spinel zinc thiochromite by r2SCAN => magnetisation 0.56 T [expt.: saturation moment per atom = 0.8571 μB (single crystal, in a saturating field, 1.5 K, pulsed-field magnetisation)]